Computed values

- monoclinic Hg2ZnSTe2 (space group Cm): r2SCAN (remark: without LO-TO splitting) highest phonon wavenumber at q = 0 (without LO–TO splitting) 291 cm-1
- trigonal TlLaSnBr6 (space group P-31c): r²SCAN+rVV10 (remark: has imaginary modes; without LO-TO splitting) highest phonon wavenumber at q = 0 (without LO–TO splitting) 187 cm-1
- rhombohedral Mg2Cd2HgTe5 (space group R3m), under biaxial strain of -3.6% in the (0001) plane, other dimensions fixed: r2SCAN (remark: without LO-TO splitting) highest phonon wavenumber at q = 0 (without LO–TO splitting) 299 cm-1
- SnHg3S4 (space group P-43m): PBEsol (remark: without LO-TO splitting) highest phonon wavenumber at q = 0 (without LO–TO splitting) 261 cm-1
- zinc blende Si0.5Ge0.5 (space group F-43m), under an applied pressure of 1.5 GPa: r2SCAN (remark: without LO-TO splitting) highest phonon wavenumber at q = 0 (without LO–TO splitting) 423 cm-1; vs lab value: Si0.5Ge0.5 (diamond-type random alloy, Fd-3m): highest zone-centre phonon = 490 cm⁻¹ (film, 300 K, Raman scattering)
- Mg2GeO4 (space group Imma): r2SCAN (remark: without LO-TO splitting) highest phonon wavenumber at q = 0 (without LO–TO splitting) 713 cm-1; vs lab value: Mg2GeO4 (Fd-3m): highest zone-centre phonon = 777 cm⁻¹ (powder, Raman)
- tetragonal NbCo2Al3 (space group P4/mmm): SevenNet-0 (machine-learned potential) (remark: without LO-TO splitting) highest phonon wavenumber at q = 0 (without LO–TO splitting) 354 cm-1
- zinc blende HgS, under biaxial strain of +3% in the (001) plane, other dimensions fixed: WC (remark: doubtful: the pseudopotential, basis or grid may have caused an error; without LO-TO splitting) highest phonon wavenumber at q = 0 (without LO–TO splitting) 187 cm-1; vs lab value: HgS (F-43m): highest zone-centre phonon = 177 cm⁻¹ (film, optical spectra)
- CaBe2N2 (space group I4/mcm): PBEsol (remark: without LO-TO splitting) highest phonon wavenumber at q = 0 (without LO–TO splitting) 1113 cm-1
- triclinic In3WO7 (space group P1): r²SCAN+U (remark: has imaginary modes; without LO-TO splitting) highest phonon wavenumber at q = 0 (without LO–TO splitting) 906 cm-1
- orthorhombic LaMg2TaN4 (space group Pmn21): r2SCAN (remark: without LO-TO splitting) highest phonon wavenumber at q = 0 (without LO–TO splitting) 840 cm-1
- orthorhombic CaY2Se4 (space group Imma): r²SCAN+rVV10 (remark: without LO-TO splitting) highest phonon wavenumber at q = 0 (without LO–TO splitting) 239 cm-1
- orthorhombic InAl2NAs2 (space group Immm): PBEsol (remark: without LO-TO splitting) highest phonon wavenumber at q = 0 (without LO–TO splitting) 385 cm-1
- Y2RuAl (space group P4/mmm): PBEsol (remark: without LO-TO splitting) highest phonon wavenumber at q = 0 (without LO–TO splitting) 237 cm-1
- tetragonal Ga4PAs2Sb (space group I-4), uniaxial strain ∥ [110]: -1%: r2SCAN (remark: without LO-TO splitting) highest phonon wavenumber at q = 0 (without LO–TO splitting) 341 cm-1
- orthorhombic PdCu4Mg3Zn (space group Fmm2): PET-MAD-S 1.6 (machine-learned potential) (remark: without LO-TO splitting) highest phonon wavenumber at q = 0 (without LO–TO splitting) 363 cm-1
- tetragonal Sc3CoIn2 (space group P4/mmm), under biaxial strain of +1.2% in the (110) plane: PBEsol (remark: without LO-TO splitting) highest phonon wavenumber at q = 0 (without LO–TO splitting) 264 cm-1
- cubic ZrV4Mo (space group F-43m): rev-vdW-DF2 (remark: without LO-TO splitting) highest phonon wavenumber at q = 0 (without LO–TO splitting) 343 cm-1
- cubic Zn6In2N (space group Fm-3m): PET-OMat-S (machine-learned potential) (remark: without LO-TO splitting) highest phonon wavenumber at q = 0 (without LO–TO splitting) 201 cm-1
- trigonal YbCd2Sb2 (space group P-3m1): r2SCAN (remark: without LO-TO splitting) highest phonon wavenumber at q = 0 (without LO–TO splitting) 136 cm-1
- rock-salt YN (space group Fm-3m), +0.8% biaxial strain in the (110) plane: HSE06 (remark: without LO-TO splitting) highest phonon wavenumber at q = 0 (without LO–TO splitting) 213 cm-1
- Ca4NAsTe (space group Cmcm): r2SCAN (remark: without LO-TO splitting) highest phonon wavenumber at q = 0 (without LO–TO splitting) 490 cm-1
- tetragonal HfTiTaPd (space group P4mm): SevenNet-0 (machine-learned potential) (remark: doubtful: it relaxed to a cell whose proportions differ from the given one's by over 8%; without LO-TO splitting) highest phonon wavenumber at q = 0 (without LO–TO splitting) 200 cm-1
- hexagonal Hf5ZnSb3 (space group P63/mcm): r2SCAN (remark: without LO-TO splitting) highest phonon wavenumber at q = 0 (without LO–TO splitting) 214 cm-1